First-principles data

vdW-DF run on LaSb [F-43m] (remark: doubtful: it includes the strain energy of another functional's geometry) finished: enthalpy of formation = -0.78 eV atom⁻¹ [experiment: LaSb (Fm-3m): formation enthalpy -261.1 kJ/mol (300 K, direct-reaction isoperibol calorimetry)]
r²SCAN+U run on Ti₃GeO₇ [P2₁/m] finished: electron density-of-states effective mass = 3.2 m₀, conduction-band effective DOS at room temperature = 1.4e+20 cm^-3, E_CB2 − E_CB1 = 0.02 eV, mh* = 2.5 m₀, density of states effective mass of holes = 5.7 m₀, valence-band effective DOS at room temperature = 3.4e+20 cm^-3
DFT-r2SCAN run on Hg₃MgS₃Te [Pmn2₁], at the lattice parameters of CdHg₃S₃Te finished: computed E_gap = 0.61 eV
r²SCAN+U and HSE06 run on MnTi2GeO6 [R3] (remark: signs depend on the cell's orientation) finished: piezoelectric strain tensor component d11 = -11.7 pC/N, piezoelectric strain tensor component d14 = 0.7 pC/N, piezoelectric strain tensor component d15 = -40.6 pC/N, piezoelectric strain tensor component d22 = -1.7 pC/N, piezoelectric strain tensor component d31 = -5.1 pC/N, piezoelectric strain tensor component d33 = 12.6 pC/N
PBEsol+DMFT run on Co₂LaAsN(100) surface [Cmcm], slab thickness = 7.5 Å finished: largest persistent d-electron local moment in the paramagnet = 0.559 μ_B, largest equal-time local magnetic moment of any d shell = 1.576 μ_B, quasiparticle mass enhancement = 1.789
r²SCAN+rVV10 shifted to the HSE06 gap run on Sc₂HoTl₃Te₆ [C2/m] (remark: 4f levels left out) finished: computed offset of the absorption onset above the band gap = 1.10 eV, photon energy hν at the 10 per micron onset of direct absorption = 2.29 eV, coefficient of direct absorption for 589 nm light = 2.1 per μm, photovoltaic efficiency limit of a 0.5 μm film from direct optical transitions = 8.1 %
RS-DDH run on MnC18N5H16O4 [P-1], +4.5% uniaxial strain along [001], other dimensions held finished: computed E_gap = 3.94 eV
DFT-r2SCAN run on Mg₂Tl₂O₅(101̄2) surface [P6₃/mmc] finished: VBM depth below vacuum = 6.00 eV
r²SCAN+rVV10 run on Fm-3m La(111) on Pnma IrSi(010) finished: work per unit area to separate the interface into two free surfaces = 3.84 J/m2, shortest interatomic distance across the interface = 2.71 Å, contact potential difference = -1.65 eV
a hydrogen-like model (on r²SCAN's band mass) run on chalcopyrite silver aluminum ditelluride, Ag vacancy (V_Ag) (remark: a hydrogen-like estimate) finished: defect acceptor level above the valence band edge = 0.07 eV, ionisation energy of the defect's deepest level with respect to the closer band edge = 0.07 eV
DFT-r2SCAN run on Cu7Ge [Fm-3m] finished: bulk modulus = 154 GPa
DFT-HSE06 run on GaZn₂AgSe₄ [I4̄2m] finished: computed lowest direct bandgap = 1.84 eV, computed band gap with SOC = 1.73 eV